DFT results

| Compound | Space group | Case | observed | Method | Result |
|---|---|---|---|---|---|
| MgZnO2 | R3m, #160 | (0001)-plane biaxial strain: +1.5%, cell clamped out of plane | - | PBEsol | lowest ω_opt(Γ) (< 0 if imaginary) 120.2 cm-1 |
| In5AlSb6 | Cm, #8 | - | - | PBE | lowest ω_opt(Γ) (< 0 if imaginary) 30.79 cm-1 |
| antiperovskite K3OI | - | at 6 GPa | - | PBEsol | lowest ω_opt(Γ) (< 0 if imaginary) 86.01 cm-1; average lattice thermal conductivity at 300 K 1.910 W/(m K); mean phonon thermal conductivity κph at 300 K, excluding phonon-isotope scattering 1.919 W/(m K) |
| TiCuAl2 | P4/mmm | - | - | r2SCAN | lowest ω_opt(Γ) (< 0 if imaginary) 166.0 cm-1 |
| delafossite ScCuO2 | R-3m, #166 | +1% equibiaxial strain in (10-10) | - | PBEsol | lowest ω_opt(Γ) (< 0 if imaginary) 133.7 cm-1; lattice thermal conductivity κ⊥ (normal to c) at 300 K 15.92 W/(m K) |
| C | Fd-3m | +0.8% biaxial strain in the (001) plane | unstrained C (Fd-3m): thermal conductivity 2200 W/(m K) (300 K); unstrained C (diamond, Fd-3m): thermal conductivity 2000 W/(m K) (type I) | PBEsol | lowest ω_opt(Γ) (< 0 if imaginary) 1290 cm-1; average lattice thermal conductivity at 300 K 2229 W/(m K); lattice thermal conductivity κ⊥ (normal to c) at 300 K 2223 W/(m K); lattice thermal conductivity parallel to c (300 K) 2240 W/(m K); mean phonon thermal conductivity κph at 300 K, excluding phonon-isotope scattering 3103 W/(m K) |
| NbMo3 | P4/mmm | - | - | PBEsol | lowest ω_opt(Γ) (< 0 if imaginary) 170.0 cm-1; e-ph resistivity at 300 K (I ∥ ab) 4.381 μΩ·cm; 300 K lattice-scattering resistivity along c 4.617 μΩ·cm; λ 0.276; electron mean free path λ (300 K) 18.26 nm |
| SiTaC2 | R-3m, #166 | - | - | r2SCAN | lowest ω_opt(Γ) (< 0 if imaginary) 152.1 cm-1; e-ph resistivity at 300 K (I ∥ ab) 21.86 μΩ·cm; 300 K lattice-scattering resistivity along c 17.91 μΩ·cm; λ 0.607; electron mean free path λ (300 K) 5.889 nm |